## NbB contact on AlGaAs<sub>2</sub>(001)
r2SCAN with HSE06 band edges results
remark: this method failed its lab check
electron injection barrier: 0.90 eV
hole injection barrier: 0.84 eV

## CsCeCo2F8 (R-3)
r2SCAN+U shifted to the HSE06 gap results
RI at 589 nm (polarization ⊥ c): 1.49
refractive index at 589 nm for light polarized along c: 1.50

## triclinic diniobium pentoxide (P1, #1), F incorporated on the O sublattice (F<sub>O</sub>), site 1a at 0.86 0.31 0.41
r2SCAN with HSE06 band edges results
remark: further charges may be stable
(+1/0) level relative to the valence band maximum: 2.59 eV

## MgZrO3 (R-3), at 300 K
r²SCAN results
median MFP of heat-carrying phonons: 57 nm
thermal-conductivity-weighted median phonon group velocity: 3.9 km/s
κ-weighted median phonon relaxation time: 13 ps

## trigonal YScAg<sub>2</sub>Sn<sub>2</sub> (P3m1, #156)
r²SCAN results
maximum ρλ over the transport axes: 126 ×10⁻¹⁶ Ω m²

## tetragonal NiPtHfO<sub>6</sub> (P4<sub>2</sub>nm, #102)
r2SCAN+U results
number of electrons in occupied 3d states per Ni atom: 8.1
Ni 3d-band center vs. VBM (occupied states): -2.95 eV
number of electrons in occupied 5d states per Pt atom: 7.2
Pt 5d-band center vs. VBM (occupied states): -4.95 eV
number of electrons in occupied 5d states per Hf atom: 1.6
Hf 5d-band center vs. VBM (occupied states): -3.82 eV

## orthorhombic TlSr<sub>7</sub>Mg<sub>16</sub>O<sub>24</sub> (Fmmm, #69)
r²SCAN results
formation energy: -2.8 eV/atom

## monoclinic Ca<sub>2</sub>Bi<sub>2</sub>O<sub>2</sub>Se<sub>3</sub> (C2/m, #12)
HSE06 + SOC results
number density of carriers of each sign without doping at 600 K: 3.7e+15 cm^-3
number density of carriers of each sign without doping at 900 K: 2e+17 cm^-3

## orthorhombic Y<sub>4</sub>O<sub>4</sub>S<sub>3</sub> (Amm2, #38), mobile electrons
HSE06 + SOC results
thermopower at 600 K for a doping level of 1e+18 cm⁻³: -597 uV/K
thermopower at 600 K for a doping level of 1e+19 cm⁻³: -400 uV/K
thermopower at 600 K for a doping level of 1e+20 cm⁻³: -214 uV/K
thermopower at 600 K for a doping level of 1e+21 cm⁻³: -68 uV/K

## trigonal BaGeRuO<sub>6</sub> (P312, #149)
r²SCAN results
in-plane electron effective mass m*<sub>ab</sub>: 5.1 m0
m<sub>e</sub>*[001]: 4.4 m0

## tetragonal TaMnGa<sub>2</sub>Al<sub>4</sub> (P4/mmm, #123), (112)-oriented surface, slab: large
r²SCAN results
H adsorption energy (r2SCAN): -0.27 eV

## trigonal Y<sub>4</sub>Ag<sub>3</sub>Au<sub>2</sub> (P-3m1, #164)
r²SCAN results
bare conduction-electron plasma energy E<sub>p</sub>: 3.44 eV
lowest bare plasma energy over all polarisations: 3.21 eV
energy of the lowest plasmon mode: 11.80 eV
plasmonic quality factor −ε<sub>1</sub>/ε<sub>2</sub> at 633 nm: 0.61
solar absorptance of an opaque sample: 38 %
fraction of daylight transmitted by a 10-nm-thick film: 42 %

## Ni3O4 (Cmmm)
HSE06 fit to orders, Monte Carlo results
remark: classical, and 549 K with the quantum factor
antiferromagnetic ordering temperature T_N by HSE06 total-energy mapping: 275 K

## orthorhombic KSrF<sub>3</sub> (Pmmn, #59), F vacancy defect (Vac<sub>F</sub>), site 2b at 0.25 0.75 0.09, in the growth that favours it most
r2SCAN with HSE06 band edges results
remark: By its imaginary polar vibration the perfect crystal would distort at 0 K, and these numbers are for the undistorted form
formation energy at the VBM for charge state +1: -6.21 eV
formation energy at the VBM for charge state 0: 0.66 eV
formation energy at the VBM for charge state -1: 8.62 eV

## cubic MgZn<sub>7</sub>Se<sub>8</sub> (F-43m, #216)
r²SCAN results
vibrational Helmholtz energy A<sub>vib</sub> at 50 K: 29 meV per atom
vibrational Helmholtz energy A<sub>vib</sub> at 100 K: 24 meV per atom
vibrational Helmholtz energy A<sub>vib</sub> at 200 K: 3 meV per atom
vibrational Helmholtz energy A<sub>vib</sub> at 298 K: -29 meV per atom
vibrational Helmholtz energy A<sub>vib</sub> at 600 K: -169 meV per atom
vibrational Helmholtz energy A<sub>vib</sub> at 1000 K: -416 meV per atom

## trigonal BaPaTaS<sub>6</sub> (P-31c, #163)
r2SCAN+rVV10 results
average QTAIM charge of Ba: 1.58 e
average QTAIM charge of Pa: 2.35 e
average QTAIM charge of Ta: 2.27 e
average QTAIM charge of S: -1.03 e

## tetragonal beryllium diphosphide (I4<sub>1</sub>/a, #88)
r²SCAN results
calculated energy band gap: 1.1 eV

## quaternary Heusler MnCoNiSn
r²SCAN results
formation energy: -0.2 eV/atom

## monoclinic Cs<sub>3</sub>LaSc<sub>2</sub>S<sub>6</sub> (Cm, #8)
HISS results
calculated energy band gap: 3.5 eV

## rhombohedral In<sub>3</sub>ScO<sub>6</sub> (R-3, #148), +1.8% shear strain between [11-20] and [0001]
HSE06 results
calculated energy band gap: 3.4 eV

## orthorhombic cobalt monoboride (Pnma, #62), +1.5% shear strain between [100] and [010]
PET-MAD-S 1.6 (machine-learned potential) results
strain energy E<sub>s</sub>: 0.948 meV per atom
shearing stress: 2.729 GPa

## rhombohedral SrSc<sub>2</sub>Ir<sub>9</sub> (R-3m, #166)
r²SCAN results
bare conduction-electron plasma energy E<sub>p</sub>: 3.17 eV
plasmonic quality factor −ε<sub>1</sub>/ε<sub>2</sub> at 633 nm: 0.27
solar absorptance of an opaque sample: 33 %
fraction of daylight transmitted by a 10-nm-thick film: 14 %
width of the photon-energy range with hyperbolic dispersion: 0.00 eV
mean imaginary part of the interband dielectric function from 800 to 2500 nm: 62

## hexagonal LiNi (P-6m2, #187), double counting: fixed, bands: pbesol, kelvin: 600
PBEsol+DMFT at 600 K with a fixed double counting, paramagnetic results
DMFT gap in the paramagnetic phase: 0.0 eV
DMFT mass enhancement 1/Z: 1.61
coefficient of the T-linear electronic heat capacity per formula unit in DMFT: 4.4 mJ/(mol K²)
maximum persistent local moment μ<sub>loc</sub> (one Cartesian component, paramagnetic DMFT): 0.12 μ_B
largest instantaneous local magnetic moment along one axis from DMFT: 0.97 μ_B

## monoclinic Li<sub>2</sub>AlO(BO<sub>3</sub>) (P2<sub>1</sub>/c, #14), (001)-oriented surface, O-terminated, with B beneath, from the bulk band edges
r²SCAN results
surface electron affinity (EA): 1.0 eV

## cubic MnNiRhIn (F-43m, #216)
r²SCAN results
interband ε<sub>2</sub> at 0.5 eV: 31
interband ε<sub>2</sub> at 0.75 eV: 18
interband ε<sub>2</sub> at 1 eV: 14
interband ε<sub>2</sub> at 1.25 eV: 15
interband ε<sub>2</sub> at 1.5 eV: 17
interband ε<sub>2</sub> at 2 eV: 14

## orthorhombic TlCdHfF<sub>7</sub> (Cmcm, #63)
r²SCAN results
number of electrons in occupied 6s states per Tl atom: 1.9
Tl 6s-band center vs. VBM (occupied states): -1.20 eV
number of electrons in occupied 6p states per Tl atom: 0.3
Tl 6p-band center vs. VBM (occupied states): -2.53 eV
number of electrons in occupied 4d states per Cd atom: 10
Cd 4d-band center vs. VBM (occupied states): -4.97 eV

## orthorhombic V<sub>3</sub>Ru<sub>5</sub> (Pbam, #55)
r²SCAN results
number of electrons in occupied 3d states per V atom: 3.8
E<sub>F</sub>-referenced center of mass of the occupied V 3d partial DOS: -2.67 eV
number of electrons in occupied 4d states per Ru atom: 7.3
E<sub>F</sub>-referenced center of mass of the occupied Ru 4d partial DOS: -3.09 eV

## orthorhombic Au<sub>3</sub>Ag (Pmm2, #25)
PET-OMat-S (machine-learned potential) results
minimum optical phonon frequency ω<sub>min</sub> at the Γ point (imaginary modes negative): 33.56 1/cm

## tetragonal Zr<sub>2</sub>VAgN (P4/mmm, #123)
r²SCAN results
plasma frequency ω<sub>p</sub>: 2.99 eV
rms electron group velocity at E<sub>F</sub>: 3.24 ×10⁵ m/s
bulk resistivity × electron mean free path: 19.1 ×10⁻¹⁶ Ω m²
lowest free-carrier plasma energy: 2.51 eV
maximum plasma frequency: 3.21 eV
electrical resistivity times electron mean free path (ρ·λ) for transport along the best axis: 17.6 ×10⁻¹⁶ Ω m²

## orthorhombic HfTiSi<sub>2</sub> (Pmn2<sub>1</sub>, #31)
r²SCAN results
number of electrons in occupied 5d states per Hf atom: 3.3
E<sub>F</sub>-referenced center of mass of the occupied Hf 5d partial DOS: -2.73 eV
number of electrons in occupied 3d states per Ti atom: 3.1
E<sub>F</sub>-referenced center of mass of the occupied Ti 3d partial DOS: -2.01 eV
number of electrons in occupied 3p states per Si atom: 2.9
E<sub>F</sub>-referenced center of mass of the occupied Si 3p partial DOS: -4.08 eV

## NaCl-type indium(II) telluride, no spin
r2SCAN+rVV10 results
formation energy: -0.4 eV/atom
expt.: InTe (I4/mcm): formation enthalpy -71.2 kJ/mol, or -0.369 eV/atom (298.15 K, direct synthesis in a calorimetric bomb)

## tetragonal BaO2 (I4/mmm)
r²SCAN results
hole eff. mass (ab plane): 5.8 m0
hole eff. mass (c direction): 1.5 m0